Computed values

Crystal & Space group & System & Theory & Remark & Result & observed \\
\hline
monoclinic HfO8P2Sn & C2/m & electrons & r2SCAN + SOC & - & largest ratio of power factor to scattering time at room temperature 18 ×10¹⁰ W/(m K² s); largest ratio of power factor to scattering time at 600 K 24 ×10¹⁰ W/(m K² s); largest ratio of power factor to scattering time at 900 K 25 ×10¹⁰ W/(m K² s) & - \\
tetragonal Hf3MgRu2 & P4/mmm & - & DFT-r2SCAN & - & number of electrons in occupied 5d states per Hf atom 3.1; centroid of the occupied Hf 5d PDOS (E_F = 0) -2.45 eV; number of electrons in occupied 4d states per Ru atom 7.4; centroid of the occupied Ru 4d PDOS (E_F = 0) -2.88 eV & - \\
rhombohedral Co3Sc2V & R-3m & - & DFT-r2SCAN & - & phonon energy at 50% accumulation of the 77 K electrical resistivity 21 meV & - \\
kesterite Ag2GeS4Zn & - & antimony incorporated on the germanium sublattice (Sb(Ge)) & r2SCAN with HSE06 band edges & - & (+/0) CTL above the VBM 1.24 eV; donor ionization energy (+/0) 0.92 eV; acceptor ionization energy (0/-) 1.56 eV; (0/-) CTL below the CBM 0.60 eV & - \\
orthorhombic GePdSiY & Cmcm & +1% biaxial strain in the (010) plane & WC & - & density of states within about 0.2 eV of the Fermi energy 0.322 states/eV per atom & - \\
tetragonal CdGeIn2N4 & I-42m & - & G0W0@r2SCAN & - & calculated difference between the direct and fundamental G0W0 band gaps without excitonic effects 0.00 eV & - \\
Pt2Si & P63/mmc & - & DFT-r2SCAN & - & cell volume per atom 15.0 Å³/atom & Pt2Si (I4/mmm): volume 15.49 Å³/atom (diffraction) \\
Li2CdGe & F-43m & - & r2SCAN+D4 & - & K_0 50 GPa & - \\
Sc5SiTe5 & C2/m & - & r2SCAN+rVV10 & - & ħω_p (intraband, unscreened) 2.55 eV; unscreened plasma energy (minimum over polarisation directions) 2.32 eV; lowest-energy plasmon 0.74 eV; spectral width of the transmission window above the plasmon 0.00 eV; opaque-surface solar absorptance α_sol 63 %; visible light transmittance of a 10 nm film 35 % & - \\
monoclinic Ag2AuGe2P6Si3 & Cm & - & DFT-r2SCAN & - & max. principal κ_L (300 K, BTE, r2SCAN) 0.81 W/(m·K) & - \\
YZrFe4 & F-43m & - & DFT-r2SCAN & - & cell volume per atom 15.8 Å³/atom & - \\
tetragonal CoFeO4Rh & P4_122 & - & r2SCAN+U & - & μ_0M_s 0.31 T & - \\
cubic Cu3MoTe4 & P-43m & - & LAK & - & calculated E_g 0.00 eV & - \\
triclinic Ca2CrF8 & P-1 & - & r2SCAN+U & - & nearest-neighbour bond length d(Cr–F) 1.77 Å; nearest-neighbour bond length d(Ca–F) 2.23 Å & - \\
orthorhombic Ga2Nb & Pnma & - & DFT-r2SCAN & - & CIELAB lightness 77; redness (a*) -1; CIE b* 3; chroma C* 3 & - \\
trigonal Be4MgSTe4 & P3m1 & carriers: holes & full matrix elements in PBEsol, on HSE06's bands & - & full-matrix-element hole mobility 220 cm²/(V s) & - \\
trigonal Nb2SSe9Sn3 & P3m1 & +1.5% biaxial strain in the (0001) plane & r2SCAN+rVV10 & - & ε_⊥ (normal to the (0001) plane) -1.057 % & - \\
rhombohedral K2MnO11U3 & R-3c & - & r2SCAN+U & - & cell volume per atom 14.7 Å³/atom & volume 14.58 Å³/atom (296 K, diffraction) \\
P63/mmc C(0001) on P6/mmm LaGa2(0001) & - & - & r2SCAN+rVV10 & - & W_sep 1.90 J m⁻²; shortest interfacial contact distance 2.83 Å; ΔΦ (film relative to the substrate) 0.91 eV & - \\
hexagonal BaGeO9Si3 & P-6c2 & at 600 K & DFT-r2SCAN & - & frequency at which the normalised accumulated lattice thermal conductivity for 100 nm crystallites reaches 50% 111 cm^-1; frequency at which the normalised accumulated lattice thermal conductivity for 100 nm crystallites reaches 90% 365 cm^-1 & - \\
hexagonal HfMgZn4 & P6/mmm & - & DFT-r2SCAN & - & density of states at the Fermi level 0.27 per eV per atom & - \\
monoclinic Cu3Mn2Pd4 & C2/m & - & DFT-r2SCAN & - & density of states at the Fermi level 0.27 per eV per atom & - \\
monoclinic IrNiPtSi3 & Pm & - & GAM & - & calculated E_g 0.00 eV & - \\
hexagonal CsF3V & P6_3/mmc & - & r2SCAN+U & - & cell volume per atom 16.3 Å³/atom & - \\
α-SrBr2(001) covered by tetragonal Ga2AsP(100) [zincblende (110)] & - & - & r2SCAN+rVV10 & - & W_sep 0.388 J m⁻²; shortest interfacial contact distance 2.46 Å; dipole-induced potential shift at the interface 0.0286 eV & - \\
amorphous Sb48Ge12Te40 & - & - & r2SCAN+rVV10 & a learned potential made the glass; its conductivities tend to be high & minimum thermal conductivity at room temperature (Cahill-Pohl model) 0.26 W/(m·K); high-temperature amorphous limit of thermal conductivity (Cahill–Pohl) 0.27 W/(m·K); longitudinal sound speed c_L 2.36 km s⁻¹; transverse speed of sound 1.30 km s⁻¹ & - \\
monoclinic O5Sn2V & Pc & - & r2SCAN+U+rVV10 & - & cell volume per atom 12.3 Å³/atom & - \\
a-Te0.4Si0.36Ge0.24 & - & - & r2SCAN+rVV10 & a learned potential made the glass & high-frequency dielectric constant ε_∞ 14.2; static permittivity ε_s 17.6 & - \\
monoclinic Ga2In2SeTe5 & Cm & - & r2SCAN+rVV10 & doubtful: it includes the strain energy of another functional's geometry & heat of formation -0.40 eV atom⁻¹ & - \\
Cd(BF4)I & C2/m & - & r2SCAN+rVV10 & - & nearest-neighbour bond length d(B–F) 1.35 Å; nearest-neighbour bond length d(Cd–F) 2.21 Å; nearest-neighbour bond length d(Cd–I) 2.76 Å & - \\
Sr4CdZn & P4/mmm & - & DFT-r2SCAN & - & heat of formation -0.18 eV atom⁻¹ & - \\
cubic AgAlPtRh & F-43m & at 15 GPa & DFT-r2SCAN & - & calculated E_g 0.00 eV & - \\